Task: estimate the r²SCAN result for Mg3In7 [C2/m].
Answer: calculated band gap 0.00 eV

Task: estimate the r2SCAN+rVV10 result for AsZr2 [I4/mmm].
Answer: calculated band gap 0.00 eV

Q: What does HSE06 give for MoO6U [P2_1/c]?
A: The calculated band gap is 4.17 eV.

Task: estimate the HSE06 result for Cs2HgS2 [I4/mmm].
Answer: calculated band gap 3.11 eV

Task: estimate the HSE06 result for CHf2N [I4_1/amd].
Answer: calculated band gap 0.00 eV

Task: estimate the HSE06 result for Mo2W5 [R-3m] (on the lattice of Ta2W5).
Answer: calculated band gap 0.00 eV

Q: What does r²SCAN give for Hf4Pd3Au [Pm]?
A: The calculated band gap is 0.00 eV.

Task: estimate the HSE06 result for Ti2VWN2 [P4mm].
Answer: calculated band gap 0.00 eV

Q: What does HSE06 give for Ba2SrRuO6 [I4/m] (-1% biaxial strain in the (001) plane) (remark: not the ground state; doubtful)?
A: The calculated band gap is 0.72 eV.

Q: What does HSE06 give for a random alloy of Ga0.489In0.511Sb [F-43m]?
A: The calculated band gap is 0.50 eV.

Task: estimate the HSE06 result for Bi2O6PdSr [R3].
Answer: calculated band gap 2.23 eV

Q: What does HSE06 give for HfNbSe8Zr2 [C2/m] (-1% biaxial strain in the (100) plane)?
A: The calculated band gap is 0.00 eV.

Q: What does BEEF-vdW give for TiCo4Ge3 [I4/mmm]?
A: The calculated band gap is 0.00 eV.

Q: What does GLLB-SC give for Mg2SeTe [I-42d] (-0.75% biaxial strain in the (100) plane)?
A: The calculated band gap is 4.48 eV.

Q: What does r²SCAN give for LuO6Y3 [P3m1]?
A: The calculated band gap is 4.69 eV.

Q: What does PBEsol+DMFT give for NiAs-type STi (-1.2% uniaxial strain along [1-100])?
A: The calculated band gap is 0.00 eV.

Task: estimate the HSE06+D3 result for ordered InTe0.5S2.5 [P-1].
Answer: calculated band gap 2.04 eV

Task: estimate the HSE06 result for ZrTaAlC [P-3m1].
Answer: calculated band gap 0.00 eV

Q: What does r²SCAN give for the (110) surface of Ti8C3N2 [C2/m] (15.4 Å film)?
A: The calculated band gap is 0.00 eV.

Task: estimate the HSE06 result for C7H18N2 [Cmc21].
Answer: calculated band gap 6.12 eV

Task: estimate the r²SCAN result for GaGeNi2 [Fm-3m].
Answer: calculated band gap 0.00 eV

Q: What does r2SCANh give for scheelite O4ScV (+1.5% biaxial strain in the (001) plane)?
A: The calculated band gap is 3.69 eV.
In the lab, unstrained O4ScV (I41/amd) shows an optical gap of 3.49 eV (77 K, lowest band of the luminescence excitation spectrum).

Task: estimate the HSE06 result for AsBaHSr [P6_3mc].
Answer: calculated band gap 2.46 eV

Q: What does evGW@r2SCAN give for BiGeSe3 [R-3] (on the lattice of SiBiSe3)?
A: The calculated band gap is 1.38 eV.